Calculated properties

| Formula | Symmetry | Case | Functional | Remark | Result | measured |
|---|---|---|---|---|---|---|
| ordered Sr0.5Ca0.5Cu | Pmma | - | DFT-r2SCAN | - | cell volume per atom 26.0 A^3/atom | - |
| IrPTe | Pmn21 | - | DFT-r2SCAN | - | m_e*[001] 0.41 m0; electron effective mass along b 0.57 m0; electron effective mass along [100] 0.63 m0 | - |
| SnAg2Se3 | Cmc21 | - | DFT-r2SCAN | - | cell volume per atom 27.9 A^3/atom | - |
| Zn2P2S7 | C2 | evaluated at temperature T = 300 K | DFT-r2SCAN | - | 50% thermal conductivity accumulation frequency at 100 nm grain size 49 cm-1; 90% thermal conductivity accumulation frequency at 100 nm grain size 78 cm-1 | - |
| Rb3Fe2Se4 | Pnma | - | DFT-HSE06 | - | calculated minimum direct band gap 2.45 eV | - |
| In2GeTe4 | I-4 | - | r²SCAN+SOC | The undoped crystal's own electrons and holes change the coefficient by 10 μV/K or more up to 10¹⁸ per cm³ at 600 K and up to 10¹⁹ at 900 K, and the second set's often at heavier doping and lower temperature too. Those values, of which some even have their sign reversed, hang on the gap, and on giving electrons and holes the same relaxation time. r2SCAN usually makes a gap too narrow. HSE06 gives these bands a gap of 0.99 eV | intrinsic carrier concentration n_i at T = 600 K 1.9e+17 per cm³; intrinsic carrier concentration n_i at T = 900 K 4.1e+18 per cm³ | - |
| Pt3Ca2O8 | R-3m | - | r²SCAN+SOC | The undoped crystal's own electrons and holes change the coefficient by 10 μV/K or more up to 10¹⁸ per cm³ at 900 K, and the second set's often at heavier doping and lower temperature too. Those values hang on the gap, and on giving electrons and holes the same relaxation time. r2SCAN usually makes a gap too narrow. HSE06 gives these bands a gap of 2.98 eV | intrinsic Seebeck coefficient at 900 K with DOS scattering -279 uV/K | - |
| BiSbCl6 | P1 | - | r²SCAN+rVV10 | - | energy above hull (E_hull) 47 meV atom⁻¹; energy of cohesion 2.77 eV atom⁻¹; theoretical density 3.80 g cm⁻³; ΔH_f (incl. SOC) -1.064 eV atom⁻¹ | - |
| In3Zr2Sc | Cmmm | - | DFT-r2SCAN | - | compression modulus 89 GPa | - |
| half-Heusler PtTiGe | - | uniaxially strained by +0.75% along [110] | rSCAN | - | hole effective mass (harmonic mean over directions) 0.637 m0; E_strained − E_unstrained 0.516 meV atom⁻¹; uniaxial tensile stress (negative in compression) 1.393 GPa | - |
| CuY6S4 | Cmcm | - | DFT-r2SCAN | - | orbital-resolved DOS at E_F for Y 4d (eV⁻¹ per Y atom) 0.75; orbital-resolved DOS at E_F for Cu 3d (eV⁻¹ per Cu atom) 0.12; orbital-resolved DOS at E_F for S 3p (eV⁻¹ per S atom) 0.071 | - |
| InMg2CuS4 | Pmn21 | - | TASK | - | calculated E_g 2.23 eV | - |
| Ga2RuLa3 | Pnma | - | DFT-r2SCAN | - | occupation n_4s per Ga atom 1.2; occupied Ga 4s band center relative to the Fermi level -6.08 eV; occupation n_4p per Ga atom 2.1; occupied Ga 4p band center relative to the Fermi level -1.51 eV | - |
| OsTlRbCl6 | C2 | - | r²SCAN+rVV10 | - | energy above hull (E_hull) 95 meV atom⁻¹; energy of cohesion 3.35 eV atom⁻¹; theoretical density 4.24 g cm⁻³; ΔH_f (incl. SOC) -1.156 eV atom⁻¹ | - |
| Ru2B3(10-10) [P63/mmc]/RbTmO2(10-14) [R-3m], coincidence cell 2 | - | - | r²SCAN+rVV10 | this method failed a lab check: work of separation | work per unit area to separate the interface into two free surfaces 1.22 J/m^2 | - |
| tetragonal InAgS2 | - | electron carriers | r²SCAN+SOC | The undoped crystal's own electrons and holes change the coefficient by 10 μV/K or more up to 10¹⁸ per cm³ at 900 K, and the second set's often at heavier doping and lower temperature too. Those values hang on the gap, and on giving electrons and holes the same relaxation time. r2SCAN usually makes a gap too narrow. HSE06 gives these bands a gap of 1.48 eV | thermoelectric power (TEP) at 600 K with doping of 1e+18 per cubic centimetre -336 uV/K; thermoelectric power (TEP) at 600 K with doping of 1e+19 per cubic centimetre -158 uV/K; thermoelectric power (TEP) at 600 K with doping of 1e+20 per cubic centimetre -53 uV/K | - |
| rutile MgF2 | P42/mnm | - | PBE+D3 | - | elastic stiffness constant C33 193 GPa; elastic stiffness constant C44 52.1 GPa; elastic stiffness constant C66 93.6 GPa | C33 = 205.3 GPa (298 K, ultrasonic pulse superposition), C44 = 56.7 GPa (sellaite, single crystal), C66 = 97.8 GPa (single crystal, 298 K, ultrasonic pulse) |
| PdCo3N | Pm-3m | - | DFT-r2SCAN | - | real part of the relative permittivity at 633 nm 4.0; dielectric loss factor ε″ at 633 nm wavelength 25 | - |
| MnRbCsF5 | Pmmm | - | r²SCAN+U | - | energy above hull (E_hull) 0.0 meV atom⁻¹; theoretical density 3.78 g cm⁻³ | - |
| TiRhF6 | P-1 | - | r²SCAN+U | - | energy above hull (E_hull) 65 meV atom⁻¹; theoretical density 4.16 g cm⁻³ | - |
| BeZn2BaO4 | I-42m | - | DD-r²SCANH with spin-orbit coupling | - | excess of the smallest direct bandgap over the fundamental bandgap at the DD-r2SCANH level 0.02 eV | - |
| CuRuP | Pmn21 | - | DFT-r2SCAN | metallic, and in good metals electrons carry most of the heat | K/μ 2.60; longitudinal acoustic velocity 5.69 km s⁻¹; shear wave velocity 2.87 km s⁻¹; mean sound speed 3.22 km s⁻¹; characteristic Debye temperature Θ 398 K; minimum lattice thermal conductivity κ_min 1.1 W m⁻¹ K⁻¹ | - |
| Al3.5Ni0.5C3 | R-3m | random substitutional alloy | DFT-HSE06 | - | calculated E_g 0.89 eV | - |
| A-site-ordered perovskite Fe4Cu3SmO12 | - | - | r²SCAN+U | - | square root of the per-axis mean-square displacement (MSD) of Sm at 298 K 0.070 Å; square root of the per-axis mean-square displacement (MSD) of Cu at 298 K 0.060 Å; square root of the per-axis mean-square displacement (MSD) of Fe at 298 K 0.061 Å; square root of the per-axis mean-square displacement (MSD) of O at 298 K 0.072 Å | - |